Simulation summary

When Sr2Mg5Ag4 (No. 71) is calculated with r2SCAN, the energy above hull is 74 meV/atom, the cohesive energy is 2.29 eV/atom, the states at Fermi level is 0.48 per eV per atom, the unenhanced Sommerfeld coefficient is 12.3 mJ/(mol K²) and the density is 4.54 g/cm³. When Mg4AlB10 (No. 191) is calculated with r2SCAN, the energy above hull is 0.0 meV/atom, the cohesive energy is 5.01 eV/atom, the states at Fermi level is 0.18 per eV per atom, the unenhanced Sommerfeld coefficient is 6.5 mJ/(mol K²) and the density is 2.77 g/cm³. When TlSbO2 (No. 15) is calculated with r2SCAN+rVV10, the isochoric heat capacity (50 K) is 33.2 J/(mol K), the isochoric heat capacity (100 K) is 51.2 J/(mol K), the isochoric heat capacity (200 K) is 73.6 J/(mol K), the isochoric heat capacity (298 K) is 84.8 J/(mol K), the isochoric heat capacity (600 K) is 95.2 J/(mol K) and the isochoric heat capacity (1000 K) is 98.0 J/(mol K). When SrCr2C2 (No. 139) (+1% biaxial strain in the (001) plane, other dimensions held) is calculated with PBEsol+DMFT, the electronic heat capacity coefficient γ is 21.430 mJ/(mol K²). When VCu2 (I4/mmm) is calculated with r2SCAN, the energy above hull is 58 meV/atom, the cohesive energy is 4.10 eV/atom, the states at Fermi level is 0.63 per eV per atom, the unenhanced Sommerfeld coefficient is 4.44 mJ/(mol K²) and the density is 8.03 g/cm³. We ran r2SCAN on MnFe15 (No. 221) and found that its isochoric heat capacity (50 K) is 48 J/(mol K), its isochoric heat capacity (100 K) is 190 J/(mol K), its isochoric heat capacity (200 K) is 323 J/(mol K), its isochoric heat capacity (298 K) is 362 J/(mol K), its isochoric heat capacity (600 K) is 389 J/(mol K) and its isochoric heat capacity (1000 K) is 395 J/(mol K). When Ti4AsN2 (No. 63) is calculated with r2SCAN, the energy above hull is 61 meV/atom, the cohesive energy is 5.95 eV/atom, the states at Fermi level is 0.46 per eV per atom, the unenhanced Sommerfeld coefficient is 7.63 mJ/(mol K²) and the density is 5.68 g/cm³. When Sc4RuCu (No. 123) is calculated with r2SCAN, the energy above hull is 46 meV/atom, the cohesive energy is 4.69 eV/atom, the states at Fermi level is 0.58 per eV per atom, the unenhanced Sommerfeld coefficient is 8.16 mJ/(mol K²) and the density is 4.77 g/cm³. We ran r2SCAN on Pd4AuGaP (No. 123) and found that its energy above hull is 28 meV/atom, its cohesive energy is 4.20 eV/atom, its states at Fermi level is 0.30 per eV per atom, its unenhanced Sommerfeld coefficient is 4.90 mJ/(mol K²), its density is 11.26 g/cm³ and its formation energy with spin-orbit coupling is -0.482 eV/atom. When PtNiGe (No. 129) is calculated with PBEsol+DMFT, the electronic heat capacity coefficient γ is 0.936 mJ/(mol K²). We ran PBEsol+DMFT on ordered Hf0.5Ti0.5N (No. 51) and found that its electronic heat capacity coefficient γ is 1.612 mJ/(mol K²). When Co2PdPt (No. 2) is calculated with PBEsol+DMFT, the electronic heat capacity coefficient γ is 97.00 mJ/(mol K²). When the (001) surface of CoNi2Sn4 (C2/m) (10.0 Å film) is calculated with PBEsol+DMFT, the electronic heat capacity coefficient γ is 9.737 mJ/(mol K²). When Ba3Rh(CN)3 (No. 176) is calculated with r2SCAN, the density at 300 K is 4.49 g/cm³, the static bulk modulus is 52 GPa, the bulk modulus at 0 K is 51 GPa, the bulk modulus at 300 K is 50 GPa, the heat capacity at constant pressure at 300 K is 195 J/(mol K) and the specific heat at 300 K is 0.329 J/(g K). When NbAuGa (No. 11) is calculated with r2SCAN, the energy above hull is 35 meV/atom, the cohesive energy is 4.50 eV/atom, the states at Fermi level is 0.35 per eV per atom, the unenhanced Sommerfeld coefficient is 2.43 mJ/(mol K²), the density is 11.77 g/cm³ and the formation energy with spin-orbit coupling is -0.280 eV/atom. When Ag3O (P-31m) is calculated with r2SCAN, the vibrational entropy (50 K) is 22.8 J/(mol K), the vibrational entropy (100 K) is 60.0 J/(mol K), the vibrational entropy (200 K) is 114.0 J/(mol K), the vibrational entropy (298 K) is 150.4 J/(mol K), the vibrational entropy (600 K) is 217.6 J/(mol K) and the vibrational entropy (1000 K) is 268.0 J/(mol K). We ran PBEsol+DMFT on Ni2Pt2Ag5 (No. 71) and found that its electronic heat capacity coefficient γ is 31.590 mJ/(mol K²). When hexagonal WSi2 (P6222) is calculated with r2SCAN, the lowest optical phonon at the zone centre (negative if imaginary) is 161.5 cm⁻¹, the mean linear thermal expansion coefficient at 300 K is 6.898 10⁻⁶/K, the thermal expansion coefficient across the c axis at 300 K is 7.827 10⁻⁶/K, the thermal expansion coefficient along the c axis at 300 K is 5.040 10⁻⁶/K, the mean Grüneisen parameter at 300 K is 1.856 and the heat capacity at constant pressure at 300 K is 64.59 J/(mol K). In the lab, WSi2 (I4/mmm) shows a linear thermal expansion coefficient of 7.8 10⁻⁶/K, a linear thermal expansion coefficient of 11.3 10⁻⁶/K (along c) and a heat capacity of 64.27 J/(mol K) (298.15 K). In the lab, WSi2 (tetragonal, I4/mmm) shows a linear thermal expansion coefficient of 7.5 10⁻⁶/K (single crystal, in the basal plane, 293 to 1073 K). We ran r2SCAN on CaPtCu4 (No. 187) and found that its energy above hull is 25 meV/atom, its cohesive energy is 4.21 eV/atom, its states at Fermi level is 0.28 per eV per atom, its unenhanced Sommerfeld coefficient is 4.02 mJ/(mol K²), its density is 8.82 g/cm³ and its formation energy with spin-orbit coupling is -0.312 eV/atom. We ran r2SCAN on Ti8C3N4 (No. 12) and found that its energy above hull is 26 meV/atom, its cohesive energy is 6.80 eV/atom, its states at Fermi level is 0.26 per eV per atom, its unenhanced Sommerfeld coefficient is 9.2 mJ/(mol K²) and its density is 5.08 g/cm³. When ruthenia (RuO2) (No. 14) is calculated with r2SCAN, the energy above hull is 42 meV/atom, the cohesive energy is 5.14 eV/atom, the states at Fermi level is 0.24 per eV per atom, the unenhanced Sommerfeld coefficient is 1.68 mJ/(mol K²) and the density is 7.24 g/cm³. In the lab, RuO2 (P42/mnm) shows a cohesive energy of 5.02 eV per atom (heats of formation) and a Sommerfeld coefficient of 5.13 mJ/(mol K²) (from 1.1 to 10 K, from the heat capacity, on a single crystal). In the lab, RuO2 (tetragonal, P42/mnm) shows a density of 7.05 g/cm³ (298 K). We ran r2SCAN on W3Al (Cmmm) and found that its energy above hull is 83 meV/atom, its cohesive energy is 6.87 eV/atom, its states at Fermi level is 0.40 per eV per atom, its unenhanced Sommerfeld coefficient is 3.80 mJ/(mol K²), its density is 15.41 g/cm³ and its formation energy with spin-orbit coupling is 0.012 eV/atom. When Sr2VS4 (No. 139) is calculated with PBEsol+DMFT, the electronic heat capacity coefficient γ is 24.710 mJ/(mol K²). When Pt5PdCu6 (No. 10) is calculated with PBEsol+DMFT, the electronic heat capacity coefficient γ is 25.44 mJ/(mol K²).